First-principles data

sodium nitride NaN3 (space group No. 166) by DFT (LDA) => lowest zone-center optical phonon frequency (negative if imaginary) 130.9 cm-1, ⟨ε_∞⟩ 2.439, orientationally averaged refractive index in the long-wavelength limit 1.562, optical birefringence (extraordinary minus ordinary) 0.437 [expt.: electronic permittivity = 2.2, refractive index = 1.52 (along c), size of the birefringence = 0.36 (at 589 nm)]
LiBO2 (space group No. 122) by DFT-HSE06 => V/N 7.1 A^3/atom [expt.: LiBO2 (P21/c): volume = 9.26 Å³/atom (diffraction)]
SrGeS2 (space group No. 4) by DFT-r2SCAN => ρ 3.85 g cm⁻³, formation energy ΔE_cp relative to the most competing phases 43 meV atom⁻¹, atomisation energy per atom 4.28 eV atom⁻¹
iridium selenide Ir3Se8 (space group No. 148) by DFT-r2SCAN => bulk modulus B 96 GPa
Sn4S5Se2Te (space group No. 8), (001)-plane biaxial strain: +2.25%, cell clamped out of plane by DFT-r2SCAN => theoretical energy band gap 0.49 eV
AgCNO (space group Cmcm) by optB86b-vdW => ρ 4.10 g cm⁻³, formation energy ΔE_cp relative to the most competing phases 880 meV atom⁻¹ [expt.: density = 4.107 g/cm³ (orthorhombic, single crystal, X-ray density, X-ray diffraction)]
manganese zinc germanide MnZnGe (space group No. 129) by DFT-r2SCAN => E_f -0.07 eV atom⁻¹
potassium platinum bromide K2PtBr4 (space group No. 123) by rev-vdW-DF2 => E_f -1.13 eV atom⁻¹ [expt.: formation enthalpy = -923.4 kJ/mol]
w-BN (space group P63mc), +0.8% biaxial strain in the (10-10) plane by HSE06@PBE => theoretical smallest valence-to-conduction band gap at the same k-point 9.922 eV [expt.: BN (hexagonal layered, P63/mmc): smallest direct gap = 6.36 eV (film, 300 K, photocurrent excitation spectroscopy)]
Ca5Si2N6 (space group No. 8) by diffusion Monte Carlo on cohesion (with LDA's fixed nodes) => E_coh (DMC) 4.99 eV atom⁻¹
BeTe (space group F-43m), -1% uniaxial strain along [111] by TASK => average electron effective mass 0.35 m₀
magnesium zinc oxide MgZn5O6 (space group No. 8) by DFT-PBEsol => reciprocal of the direction-averaged inverse hole effective mass 0.602 m₀
titanium indium carbide Ti2InC (space group No. 194) by DFT-r2SCAN => DOS within ~0.2 eV of E_F 0.291 states/eV per atom
SrMgBiH (space group P3m1), temperature: 600, doping: 20 by DFT-r2SCAN => electron conductivity effective mass m*_c (n = 10²⁰ cm⁻³, T = 600 K) 0.31 m₀, n-type Fermi surface complexity factor N_v*K* at 10²⁰ cm⁻³ and 600 K 7.1, doping-optimised n-type power factor along the most favourable axis at 600 K for a 10 fs scattering time 70.6 μW/(cm K²), hole conductivity effective mass m*_c (p = 10²⁰ cm⁻³, T = 600 K) 0.54 m₀, complexity factor (p-type, 10²⁰ carriers/cm³, 600 K) 2.3, (S²σ)_max for hole doping along the highest-PF axis (CRTA, τ = 10 fs, T = 600 K) 30.2 μW/(cm K²)
TlICl (space group No. 139) by r2SCAN+rVV10 => V/N 35.7 A^3/atom
potassium nickel fluoride K5Ni2F12 (space group No. 166) by r2SCAN+U (remark: the magnetic order is undecided) => net magnetization 0.05 μB per atom
palladium silver hydride Pd2AgH2 (space group No. 194) by DFT-r2SCAN => ρ 9.79 g cm⁻³, formation energy ΔE_cp relative to the most competing phases 30 meV atom⁻¹, atomisation energy per atom 3.21 eV atom⁻¹, DOS(E_F) 0.25 per eV per atom
nickel palladium antimonide NiPdSb2 (space group No. 164) by DFT-r2SCAN => net magnetization 0.00 μB per atom
sodium bismuth hydride Na4BiH (space group No. 174) by DFT-r2SCAN => ρ 2.85 g cm⁻³, formation energy ΔE_cp relative to the most competing phases 157 meV atom⁻¹
AlBP2 (space group P-4m2), -2.25% biaxial strain in the (110) plane by DFT-PBEsol => bulk modulus B 128 GPa
Mn2LiBr2Cl4 (space group No. 1) by r2SCAN+rVV10 => formation energy ΔE_cp relative to the most competing phases 8 meV atom⁻¹
Bi2O2Te (space group No. 139) by r2SCAN+D4 => ρ 9.54 g cm⁻³, formation energy ΔE_cp relative to the most competing phases -20 meV atom⁻¹
ZrPtS4, sheet, +1.6% uniaxial strain along a shortest lattice vector, other dimensions held by PET-OMat-S+D3(BJ) (machine-learned potential) => energy difference ΔE with respect to the unstrained lattice 2.369 meV atom⁻¹, in-plane uniaxial stress (+ tensile, − compressive) 1.353 N/m
europium magnesium iron hydride EuMg2FeH8 (space group No. 164) by DFT-r2SCAN => shear elastic modulus 51.5 GPa, Young's modulus of elasticity 119 GPa
AlB2-type CrB2 (space group P6/mmm) by DFT-r2SCAN => E_f -0.35 eV atom⁻¹ [expt.: formation enthalpy = -0.4125 eV/atom (298 K, solute-solvent drop calorimetry)]
manganese niobium oxide Mn2Nb2O9 (space group No. 1) by a Pourbaix diagram (r2SCAN+U, with tabulated energies of ions and oxides) => maximum fraction of atoms other than O and H dissolved or released as gas at pH 0 between 1.23 and 1.8 V 50 %, maximum Pourbaix decomposition energy at pH 0 from 1.23 to 1.8 V 0.14 eV atom⁻¹
Pb (space group Fm-3m), at 4 GPa by PET-OMAD-S (machine-learned potential) => speed of sound (longitudinal, polycrystalline) 2.469 km/s, aggregate shear-wave velocity V_S 0.961 km/s, Θ_D (elastic) 107.2 K [expt.: Pb (Fm-3m) at ambient pressure: longitudinal speed of sound = 2050 m/s, transverse speed of sound = 700 m/s (rolled), Debye temperature = 105 K (compiled low-temperature limit)]
Ti-Ru-Cu compound Ti7Ru4Cu4 (space group No. 139) by DFT-PBE => V/N 14.3 A^3/atom
barium lanthanum silver oxide Ba2LaAg3O6 (space group No. 123), +3% biaxial strain parallel to (110) by SevenNet-0 (machine-learned potential) => V/N 19.1 A^3/atom
lithium manganese fluoride LiMnF3 (space group No. 221) by r2SCAN+U => net magnetization 0.00 μB per atom
Ce-Mg-Hg compound CeMg2Hg (space group No. 129) by DFT-r2SCAN => maximum on-site magnetic moment 1.02 Bohr magnetons, magnitude of the spin polarisation of the Fermi-level density of states 20 %
zinc-blende CdSe (space group No. 216) by DFT-PBEsol => G_Hill 15.35 GPa, E_VRH 41.87 GPa, single-crystal elastic constant C11 62.79 GPa, single-crystal elastic constant C12 45.31 GPa, single-crystal elastic constant C44 22.38 GPa [expt.: CdSe (F-43m): Young's modulus = 53 GPa (film, on GaSb (211)B substrate, nanoindentation); CdSe (P63mc): shear modulus = 15.3 GPa]